Computed values

Task: estimate the rMS-RPBEl result for Sr5Bi2OTe in P4/mmm (at 1.5 GPa).
Answer: calculated E_g (direct) 0.928 eV

Task: estimate the HSE06 hybrid DFT result for rhombohedral strontium yttrium fluoride (Sr₁₃Y₆F₄₃) in R3.
Answer: calculated minimum vertical gap between the valence and conduction bands 2.00 eV

Task: estimate the HSE06 hybrid DFT result for triclinic SnW₃(PO₄)₆ in P1.
Answer: calculated bandgap 1.25 eV

Task: estimate the r2SCAN meta-GGA result for Si₁₉.₇La₁₃.₉Al₅O₄₈.₅N₁₂.₉ glass (remark: a learned potential made the glass).
Answer: per-atom formation energy -2.836 eV atom⁻¹

Q: What does r2SCAN meta-GGA give for tetragonal RuRh₂ intermetallic in I4/mmm?
A: The volume is 13.7 Å³ per atom.

Q: What does r2SCAN meta-GGA give for trigonal barium calcium gallium oxide (BaCaGa₄O₈) in P3̄1m?
A: The u_rms,∥c(O, 298 K) is 0.102 Å and the square root of the mean-square displacement (MSD) of O along an axis normal to c at 298 K is 0.132 Å.

Q: What does SevenNet-0 (machine-learned potential) give for M'-yttrium tantalate in P2/c?
A: The volume is 12.7 Å³ per atom.
When it is measured, the volume is 12.21 Å³/atom (diffraction).

Task: estimate the DFT (PBEsol) result for rhombohedral tantalum niobium tungsten oxide (Ta₂NbWO₆) in R3.
Answer: DOS within ~0.4 eV of E_F 0.573 states/eV per atom, second-order elastic constant C11 299.5 GPa, second-order elastic constant C12 256.4 GPa, second-order elastic constant C13 206.0 GPa, second-order elastic constant C33 500.4 GPa and second-order elastic constant C44 113.4 GPa

Q: What does HSE06 hybrid DFT give for a neutral silver-on-gallium antisite defect in tetragonal silver indium gallium telluride (Ag₂InGaTe₄) in I4̄2m (32-atom supercell)?
A: The calculated maximum bandgap in the neighbourhood of the Fermi energy is 0.484 eV and the calculated occupied-unoccupied gap is 0.000 eV.
Experiment gives AgGa0.5In0.5Te2 (alloy, I-42d) a band gap of 1.12 eV (film, 295 K, optical absorption edge).

Q: What does r2SCAN meta-GGA give for orthorhombic NiPt intermetallic in Cmm2?
A: The partial DOS of Ni 3d states at E_F per eV and Ni atom is 1.06 and the partial DOS of Pt 5d states at E_F per eV and Pt atom is 0.70.

Q: What does r2SCAN meta-GGA give for monoclinic Sc₈RuCu₂ intermetallic in C2/m?
A: The interband ε_2 at 3 eV is 13 and the interband ε_2 at 5 eV is 6.2.

Q: What does DFT (PBE) give for CsTmCdTe3 in Cmcm?
A: The enthalpy of formation is -1.08 eV atom⁻¹.

Task: estimate the DFT-LDA result for Zr4SnS10 in C2/m (remark: doubtful: it includes the strain energy of another functional's geometry).
Answer: enthalpy of formation -1.50 eV atom⁻¹

Task: estimate the GLLB-SC result for trigonal Cd₅MgSTe₅ in P3m1.
Answer: calculated bandgap 1.18 eV

Task: estimate the r2SCAN meta-GGA result for Na2SO3 in P-3 (at 300 K).
Answer: phonon frequency below which 50% of the heat is carried for a grain size of 100 nm 65 cm-1 and phonon frequency below which 90% of the heat is carried for a grain size of 100 nm 182 cm-1

Task: estimate the r2SCAN+rVV10 result for trigonal Ba₆PdPt₂ intermetallic in P3̄1m.
Answer: first-neighbor distance r(Ba–Pt) 3.11 Å and first-neighbor distance r(Ba–Pd) 3.15 Å

Q: What does r2SCAN meta-GGA give for BaBiO2Cl in Cmcm?
A: The O 2p orbital occupancy per atom is 5.1, the oxygen 2p band centre (filled states only, valence band top at zero) is -1.90 eV, the Cl 3p orbital occupancy per atom is 5.8 and the chlorine 3p band centre (filled states only, valence band top at zero) is -2.19 eV.

Task: estimate the r2SCAN shifted to the HSE06 gap result for barium tungstate-II.
Answer: direct absorption onset at α = 1 μm⁻¹ 5.28 eV, calculated absorption threshold measured from the band-gap energy 0.12 eV, direct absorption onset at α = 10 μm⁻¹ 5.51 eV, direct optical absorption coefficient α at λ = 589 nm 0.00 per μm and ideal solar conversion efficiency of a 0.5 micron thick PV cell without phonon-assisted absorption 0.0 %

Task: estimate the r2SCAN meta-GGA result for a neutral missing tantalum atom in rhombohedral Ta₃V₃Rh₂ intermetallic in R32 (32-atom supercell).
Answer: average outward displacement of the defect's nearest neighbors -0.037 Å and greatest distance moved by any host atom 0.174 Å

Q: What does r2SCAN meta-GGA give for CoNi5Rh2 in I4/mmm?
A: The local magnetic moment on Co is 2.10 μ_B and the local magnetic moment on Rh is 0.87 μ_B.

Task: estimate the DFT (PBEsol) result for Ti2TaWMo2Co2 in Pmm2 (1 + 1 superlattice).
Answer: volume 14.5 Å³ per atom

Task: estimate the r2SCAN meta-GGA result for a (110)-oriented surface of monoclinic neodymium cobalt carbide (NdCoC₂) in Cc (half a plane of Nd termination above Nd and C).
Answer: WF 2.69 eV

Task: estimate the MACE-MPA-0 (machine-learned potential) result for tetragonal Cu₄SO₃ in I4̄2m.
Answer: isotropic shear modulus μ (Hill approximation) 14.45 GPa, aggregate Young's modulus Y (VRH) 41.58 GPa, maximum zone-centre phonon frequency ω_max of the modelled cell 464.2 cm-1, formation energy referenced to the P42/mmc phases of CuO and CuS 51.25 meV atom⁻¹ and Poisson's ratio (Hill) 0.439

Q: What does r2SCAN+U give for W4O4(PO4)5 in Cc?
A: The average W Bader charge is 3.16 e, the average P Bader charge is 3.92 e and the average O Bader charge is -1.34 e.